First-principles data

When Pd₅Cu₂Al (No. 55) is calculated with r2SCAN meta-GGA, the states at the Fermi level per eV per atom of its element (Pd 4d) is 0.19, the states at the Fermi level per eV per atom of its element (Cu 3d) is 0.13 and the states at the Fermi level per eV per atom of its element (Al 3p) is 0.23.

When PbCl₃ (No. 59) is calculated with r²SCAN+rVV10, the states at Fermi level with spin-orbit coupling is 0.11 per eV per atom.

We ran r2SCAN meta-GGA on Ca₃NbN₃ (No. 63) and found that its shear modulus is 48.1 GPa, its Young's modulus is 122 GPa, its Poisson ratio is 0.26, its density is 3.55 g/cm³, its hydrostatic bulk modulus is 84.6 GPa and its universal anisotropy index is 0.50.

When CH₃NH₃F (No. 160) is calculated with r²SCAN+SOC, the r2SCAN gap with the coupling is 6.75 eV.

As measured, unstrained CsLaCdTe3 (Cmcm) has a volume of 39.28 Å³/atom (293 K, diffraction). When CsLaCdTe₃ (No. 63) (+1.5% [100] uniaxial strain) is calculated with PET-OMat-S (machine-learned potential), the volume is 42.3 Å³/atom.

We ran r2SCAN meta-GGA on Sr₃Ca₃GeS₈ (No. 166) and found that its density is 3.043 g/cm³, its mean distance to the nearest neighbour is 2.701 Å, its lattice constant a is 8.121 Å, its lattice constant c is 20.41 Å and its mean distance from the Ge site to its 6 nearest neighbours is 2.493 Å.

When the SrPtIn₆(100) surface (No. 123) (PtIn₂ (out of SrPtIn₂) termination above 4 In) is calculated with r2SCAN meta-GGA, the work function is 4.17 eV.

We ran r²SCAN+rVV10 on Ca₂Sc₂Bi₂P (No. 139) and found that its formation energy is -1.12 eV/atom.

We ran r2SCAN meta-GGA on HgBeS₂ (No. 33) (calculated at 300 K) and found that its cubic forces at classical thermal displacements percent of harmonic is 20, its four phonon percent of heat carrying phonons scattering is 20 and its tunnelling percent of conductivity is 11.

We ran r2SCAN meta-GGA on the Ge 3d core level of Mo₅Ge₃ (No. 140) (reference: germanium, in space group 227) and found that its binding energy from the Fermi level is 29.07 eV, its binding energy shift is -0.29 eV, its initial state part of the shift is -0.02 eV and its screening part of the shift is -0.27 eV.

When La₂SiO₄Se (No. 57) is calculated with r2SCAN meta-GGA, the electron Frohlich coupling is 6.30 and the mean longitudinal polar phonon is 35 meV.

When IrSeBr (No. 156) is calculated with r²SCAN shifted to the HSE06 gap+SOC, the refractive index at long wavelengths is 3.01, the electronic permittivity is 9.03, the refractive index at 589 nm is 3.67, the birefringence at long wavelengths is 0.483, the birefringence at 589 nm is 0.604 and the onset of direct absorption at 1 per μm is 1.92 eV.

We ran PBEsol+DMFT at 600 K with a fixed double counting, paramagnetic on Mn4C3N (P-43m) (double counting: fixed, bands: pbesol, kelvin: 600) and found that its paramagnet's gap by DMFT is 0.0 eV, its mass enhancement by DMFT is 3.50, its electronic heat capacity coefficient γ by DMFT, per formula unit is 164.2 mJ/(mol K²), its paramagnet's largest lasting local moment along one axis by DMFT is 1.37 μB and its largest instantaneous local moment along one axis by DMFT is 2.28 μB.

We ran r2SCAN meta-GGA on Sr₇CaPd₂O₁₂ (No. 155) (calculated at 600 K) and found that its lattice thermal conductivity within one 100 nm grain (a) is 1.7 W/(m K), its lattice thermal conductivity within one 100 nm grain (b) is 1.7 W/(m K) and its lattice thermal conductivity within one 100 nm grain (c) is 2.2 W/(m K).

As measured, HgBr2 (Cmc21) has a = 4.628, b = 6.802, c = 12.476 Å (diffraction, on the paper's own axes) and a density of 6.06 g/cm³ (293 K). When HgBr2 (Cmc21) is calculated with r²SCAN+D3(BJ), the lattice constant a is 4.508 Å, the lattice constant b is 6.864 Å, the lattice constant c is 12.54 Å, the density is 6.171 g/cm³, the mean distance to the nearest neighbour is 2.488 Å and the mean distance from Br to its nearest neighbour is 2.488 Å.

When Sc₃Bi₂Se (No. 70) is calculated with r2SCAN meta-GGA, the width of the hyperbolic range of photon energy is 0.00 eV, the chroma C* is 1, the lightness L* is 70, the redness a* is 1, the yellowness b* is -1 and the least plasma energy over polarisations is 3.06 eV.

We ran HSE06 hybrid DFT on antimony replacing silicon at the interface between type-B CoSi₂(111) and Si(111) (areal density 1.95 × 10¹⁴ cm⁻²) (remark: a lone dopant may differ; an idealized interface; the same calculation in r2SCAN failed its lab check) and found that its shift of the electron barrier (doped less clean) is -0.39 eV.

When CuSnF₆ (No. 2) is calculated with r2SCAN meta-GGA, the elastic constant (C11) is 59.3 GPa, the elastic constant (C12) is -3.7 GPa, the elastic constant (C13) is 29.1 GPa, the elastic constant (C22) is 43.2 GPa, the elastic constant (C23) is 25.0 GPa and the elastic constant (C33) is 87.5 GPa.

When MgCu₆Si₂ (No. 123) is calculated with r2SCAN meta-GGA, the mean Bader basin volume (Mg) is 6.4 Å³, the mean Bader basin volume (Cu) is 13.0 Å³ and the mean Bader basin volume (Si) is 18.2 Å³.

When copper (No. 166) is calculated with r2SCAN meta-GGA, the interband ε2 (3 eV) is 7.0 and the interband ε2 (5 eV) is 7.0.

When CaLa₂FeO₆ (No. 12) is calculated with r²SCAN+U shifted to the HSE06 gap, the computed onset above band gap is 0.20 eV, the onset of direct absorption at 10 per μm is 3.04 eV, the direct absorption at 589 nm is 0.00 per μm and the efficiency of an ideal solar cell 0.5 μm thick by direct absorption is 11.7 %.

When RbZnO (No. 71) is calculated with r²SCAN+rVV10, the elastic constant (C44) is 5.3 GPa, the elastic constant (C55) is 4.4 GPa and the elastic constant (C66) is 5.8 GPa.

We ran r2SCAN meta-GGA on Fe₂Ni₂Al (No. 166) and found that its lowest optical phonon at the zone centre (negative if imaginary) is 181.9 cm⁻¹.

We ran r2SCAN meta-GGA on the TiFeIrAl(110) surface (No. 216) (without spin polarization) and found that its surface energy is 2.91 J/m2.